Within r2SCAN, harmonic, K3BaHTe2 [I4mm] (element: Ba) is found to have a r2SCAN ratio of the top to the bottom of the first phonon gap (1 if gapless) of 3.77, a r2SCAN ZPE of 33.5 meV/atom, a DFT (r2SCAN) vibrational entropy at T = 298 K of 292.6 J/(mol K), a lattice specific heat at 298 K in the harmonic approximation (r2SCAN) of 156.8 J/(mol K), a barium phonon band centre ω$_{av}$ (r2SCAN) of 70 cm-1 and a single-axis r.m.s. atomic displacement √⟨u²⟩ of Ba at T = 298 K (r2SCAN meta-GGA) of 0.130 Å.

orthorhombic Rh$_{4}$IrGe$_{3}$ [Pbam] was studied in a learned potential, quasi-harmonic to first order, at constant pressure, on a structure that the potential relaxed and DFT didn't, where its constant-pressure heat capacity at 300 K from a machine-learning potential equals 190.4 J/(mol K).

Within DFT-PBEsol, tetragonal SrRh$_{2}$P$_{2}$ [I4/mmm] is found to have a min. optical phonon freq. at Γ (imag. as negative) of 98.99 cm-1, an average linear CTE at 300 K of 11.69 ppm/K, a Grüneisen constant γ at 300 K of 1.437, an isobaric heat capacity C$_{p}$ at T = 300 K of 117.70 J/(mol K) and a S at 298.15 K of 158.45 J/(mol K).

Within DFT-PBEsol, beta-CsCl is found to have an average linear CTE at 300 K of 36.18 ppm/K, a Grüneisen constant γ at 300 K of 1.622, an isobaric heat capacity C$_{p}$ at T = 300 K of 51.80 J/(mol K) and a S at 298.15 K of 104.60 J/(mol K). Experimentally, CsCl (Pm-3m) has a linear thermal expansion coefficient of 53 10⁻⁶/K, a Grüneisen parameter of 1.99 (298 K, thermodynamic Grüneisen parameter), a heat capacity of 52.08 J/(mol K) (279.54 K) and a standard entropy of 101 J/(mol K) (298 K).

Within a learned potential, harmonic, at constant volume, on a structure that the potential relaxed and DFT didn't, orthorhombic SrMn$_{2}$O$_{4}$ [Ama2] is found to have a lattice specific heat C$_{v}$ at 298 K (harmonic phonons, ML potential) of 136.5 J/(mol K).

cubic KCaAsO$_{3}$ [P2$_{1}$3] was studied in a learned potential, quasi-harmonic to first order, at constant pressure, on a structure that the potential relaxed and DFT didn't, where its constant-pressure heat capacity at 300 K from a machine-learning potential equals 125.4 J/(mol K).

perovskite KMgF$_{3}$ was studied in DFT-PBE, where its average linear CTE at 300 K equals 19.96 ppm/K, its Grüneisen constant γ at 300 K equals 1.464, its isobaric heat capacity C$_{p}$ at T = 300 K equals 112.15 J/(mol K) and its S at 298.15 K equals 127.05 J/(mol K). In experiments on it, the Grüneisen parameter is 1.6.

Within a learned potential, quasi-harmonic to first order, at constant pressure, on a structure that the potential relaxed and DFT didn't, orthorhombic LuFe$_{2}$B$_{6}$ [Immm] is found to have a constant-pressure heat capacity at 300 K from a machine-learning potential of 147.6 J/(mol K).

tetragonal TlCaF$_{3}$ [P4/nmm] was studied in a learned potential, harmonic, at constant volume, on a structure that the potential relaxed and DFT didn't, where its lattice specific heat C$_{v}$ at 298 K (harmonic phonons, ML potential) equals 112.5 J/(mol K).

B20 MnSi [P213] (double counting: fixed, kelvin: 300) was studied in PBEsol+DMFT at 300 K with a fixed double counting, paramagnetic, where its DMFT gap in the paramagnetic phase equals 0.0 eV, its DMFT mass enhancement equals 2.3, its DMFT-calculated electronic heat capacity coefficient per f.u. equals 14.9 mJ/(mol K²), its largest screened local moment along one axis from paramagnetic DMFT equals 0.6 μB and its largest DMFT instantaneous local moment m$_{inst}$ along the spin quantisation axis equals 2.03 μB. Measurements on MnSi (P213) find a band gap of 0 eV (a metal, no gap) and a Sommerfeld coefficient of 36.8 mJ/(mol K²) (B20, polycrystal, magnetically ordered state, zero field, relaxation calorimetry).

Within a learned potential, harmonic, on a structure that the potential relaxed and DFT didn't, monoclinic NBrO$_{2}$F$_{4}$ [C2/m] is found to have an ω$_{upper}$/ω$_{lower}$ of the lowest phonon gap (MLIP, 1 if none) of 1.06, a MLIP zero-point energy E$_{ZPE}$ of 73.1 meV/atom and a vibrational entropy at 298 K from a machine-learning potential of 219.2 J/(mol K).

GdCo2B6 [Immm] was studied in a learned potential, quasi-harmonic to first order, at constant pressure, on a structure that the potential relaxed and DFT didn't, where its constant-pressure heat capacity at 300 K from a machine-learning potential equals 150.3 J/(mol K).

Within DFT (LDA), zinc-blende BeSe [F-43m] is found to have an average linear CTE at 300 K of 6.511 ppm/K, a Grüneisen constant γ at 300 K of 0.836, an isobaric heat capacity C$_{p}$ at T = 300 K of 39.10 J/(mol K) and a S at 298.15 K of 42.46 J/(mol K).

rhombohedral Ba$_{2}$NCl [R$\bar{3}$m] was studied in DFT (LDA), where its S at 298.15 K equals 159.68 J/(mol K).

PbFCl-type SrFBr was studied in DFT-PBEsol, where its min. optical phonon freq. at Γ (imag. as negative) equals 90.96 cm-1, its average linear CTE at 300 K equals 23.12 ppm/K, its Grüneisen constant γ at 300 K equals 1.689, its isobaric heat capacity C$_{p}$ at T = 300 K equals 73.23 J/(mol K) and its S at 298.15 K equals 107.85 J/(mol K).

rhombohedral Sr$_{2}$AlSbO$_{6}$ [R$\bar{3}$] (element: Sb) was studied in r2SCAN, harmonic, at constant volume, where its lattice specific heat at 298 K in the harmonic approximation (r2SCAN) equals 193 J/(mol K).

rhombohedral Hf$_{3}$BN [R$\bar{3}$m] was studied in PBEsol, quasi-harmonic to first order, at constant pressure, where its heat capacity at constant pressure at 300 K by PBEsol equals 105.0 J/(mol K).

orthorhombic RbMnO$_{2}$ [Cmcm] was studied in a learned potential, harmonic, at constant volume, on a structure that the potential relaxed and DFT didn't, where its lattice specific heat C$_{v}$ at 298 K (harmonic phonons, ML potential) equals 80.8 J/(mol K).

Within DFT-PBEsol, NaCl-type NaI is found to have an average linear CTE at 300 K of 41.01 ppm/K, a Grüneisen constant γ at 300 K of 1.742, an isobaric heat capacity C$_{p}$ at T = 300 K of 52.08 J/(mol K) and a S at 298.15 K of 97.16 J/(mol K). Experimentally, it has a linear thermal expansion coefficient of 45 10⁻⁶/K (295 K, compiled room-temperature measurements), a Grüneisen parameter of 1.71 (high-temperature limit, thermal expansion data), a heat capacity of 52.09 J/(mol K) (298 K) and a standard entropy of 98.53 J/(mol K) (298 K).

TiCrC2 [R-3m] was studied in DFT-PBEsol, where its min. optical phonon freq. at Γ (imag. as negative) equals 176.9 cm-1, its average linear CTE at 300 K equals 7.581 ppm/K, its linear thermal expansivity normal to the c-axis at 300 K equals 9.819 ppm/K, its α$_{c}$ at 300 K equals 3.104 ppm/K, its Grüneisen constant γ at 300 K equals 2.140 and its isobaric heat capacity C$_{p}$ at T = 300 K equals 71.80 J/(mol K).

SrLaNi4P4 [P4/mmm] was studied in PBEsol, quasi-harmonic to first order, at constant pressure, with the electrons' part, if any, where its heat capacity at constant pressure at 300 K by PBEsol equals 241 J/(mol K).

rhombohedral Cr$_{3}$Ti$_{2}$CN$_{4}$ [R$\bar{3}$m] was studied in PET-OMat, quasi-harmonic to first order, at constant pressure (on a structure that the potential relaxed and DFT didn't), where its constant-pressure heat capacity at 300 K from a machine-learning potential equals 193 J/(mol K).

Tl2CdSnSe4 [I-42m] was studied in r2SCAN+rVV10, harmonic, at constant volume, where its lattice specific heat at 298 K in the harmonic approximation (r2SCAN) equals 193.6 J/(mol K).

VMo2C2 [Cmc21] was studied in PBEsol, quasi-harmonic to first order, at constant pressure, with the electrons' part, if any, where its heat capacity at constant pressure at 300 K by PBEsol equals 94.0 J/(mol K).